Computed values

When Hf2Si (I4/mcm) (on the lattice of Ta2Si) is calculated with PBEsol, the DOS within ~0.2 eV of EF is 0.406 states/eV per atom, the Drude ħω_p (rms average over x, y and z) is 4.152 eV, the free-carrier plasma energy in the ab plane is 3.665 eV, the c-axis Drude plasma frequency is 4.984 eV, the ρ × λ (directional average) is 15.06 10⁻¹⁶ Ω m² and the in-plane ρλ product is 17.42 10⁻¹⁶ Ω m².
When Ru: the Ru(0001) surface with 3 N and 2 H added, structure 40c61d is calculated with r²SCAN, the total energy change from the initial state is -0.26 eV.
When BaGeO5Ti (C2/c) is calculated with r²SCAN, the mean atomic volume is 14 A^3/atom.
When SnVF6 (R-3) is calculated with r2SCAN+U, the largest local moment is 0.83 μ_B, the saturation magnetization is 0.00 T and the energy by which FM order is favored over the best competing order is -1 meV per magnetic atom.
When Sb5ScU3 (P6_3/mcm) is calculated with r2SCAN+rVV10, the mean atomic volume is 26 A^3/atom. In experiments on it, the volume is 25.30 Å³/atom (293 K, diffraction).
When Cl4Rb3Tl (Im-3m) is calculated with r2SCAN+rVV10, the total magnetic moment per atom is 0.0 Bohr magnetons per atom.
When K3Ta3Si2O13 (P-62m) is calculated with r2SCAN+rVV10, the bulk modulus is 115 GPa.
We ran PBEsol on CdTi2 (I4/mmm) (-0.8% biaxial strain parallel to (001)) and found that its mean atomic volume is 17 A^3/atom. Measurements on unstrained CdTi2 (I4/mmm) find a volume of 18.36 Å³/atom (diffraction).
When BaTcO3 (Pm-3m) (double counting: following, kelvin: 600) is calculated with PBEsol+DMFT at 600 K, the DMFT magnetic-ion character of the band-edge states (lesser of the two edge values, 0 if there is no gap or a broad band defines it) is 69 %.
When TeS2 (P-3m1) is calculated with r2SCAN, averaged at 300 K, the avg. mh* is 0.80 m_0.
We ran r2SCAN+U+rVV10 on CsFeO2 (Pnma) and found that its largest local moment is 3.65 μ_B, its saturation magnetization is 0.00 T and its energy by which FM order is favored over the best competing order is -357 meV per magnetic atom. As measured, CsFeO2 (Pbca) has an ordered moment of 3.9 μB (for Fe, neutron powder diffraction).
We ran r2SCANh on AlCu2GaSe4 (I-4) and found that its theoretical band-gap energy is 1.7 eV. Experiment gives CuAl0.5Ga0.5Se2 (alloy) a band gap of 2.21 eV (single crystal, 10 K, from A exciton series, wavelength-modulated reflectivity).
We ran HSE06+D3 on Cl6Po3Zr (P2) and found that its mean atomic volume is 30 A^3/atom.
When ordered Nb0.5Ta0.5W (Cmm2) is calculated with PET-OMat-S (machine-learned potential), the min. optical phonon freq. at Γ (imag. as negative) is 81.68 cm⁻¹.
When CoHgO2 (P2/m) is calculated with r2SCAN+U, the mass per unit volume is 8.50 g/cm³ and the formation energy with respect to competing phases is 86 meV/atom.
When Br5K2Pd (P4/m) is calculated with HSE06, the theoretical band-gap energy is 1.1 eV.
We ran r²SCAN on As2Fe4Sc (P4_2/mnm) and found that its mass per unit volume is 6.85 g/cm³, its formation energy with respect to competing phases is 110 meV/atom, its cohesive energy of the solid is 4.44 eV atom⁻¹ and its electronic DOS g(EF) is 0.45 per eV per atom.
We ran PBEsol on AgPdSbSn (P3m1) and found that its DOS within ~0.2 eV of EF is 0.393 states/eV per atom, its average vF is 8.541 10⁵ m/s, its VRH shear modulus G is 26.19 GPa, its VRH Young's modulus is 71.57 GPa, its C11 is 118.9 GPa and its C12 is 86.49 GPa.
When Lu2Zr2BS3 (P-3m1) is calculated with PBE, the formation enthalpy is -1.5 eV atom⁻¹.
When NaTaB4 (P6/mmm) is calculated with phonons alone in PBEsol, at 300 K, the electron mean free path at 300 K is 47.3 nm.
We ran r²SCAN on Cs2Cu4PbS4 (C2/m) and found that its formation enthalpy is -0.7 eV atom⁻¹.
When Li7TlSe2 (I4/mmm) is calculated with r2SCAN+rVV10, the optical transmission window width above the lowest-energy plasmon is 0.47 eV, the width of the photon-energy range with indefinite permittivity is 1.38 eV, the C* (CIE L*C*h) is 20, the lightness L* is 54, the a* is -15 and the CIE 1976 colour parameter b* is -13.
When AlBPSb (P3m1) (uniaxially strained by +2.4% along [0001], zero transverse strain) is calculated with PBEsol+SOC, the theoretical band-gap energy is 0.4 eV.
We ran r²SCAN on Ag2O7W2 (P-1) and found that its mean atomic volume is 14 A^3/atom. Experimentally, it has a volume of 13.88 Å³/atom (diffraction).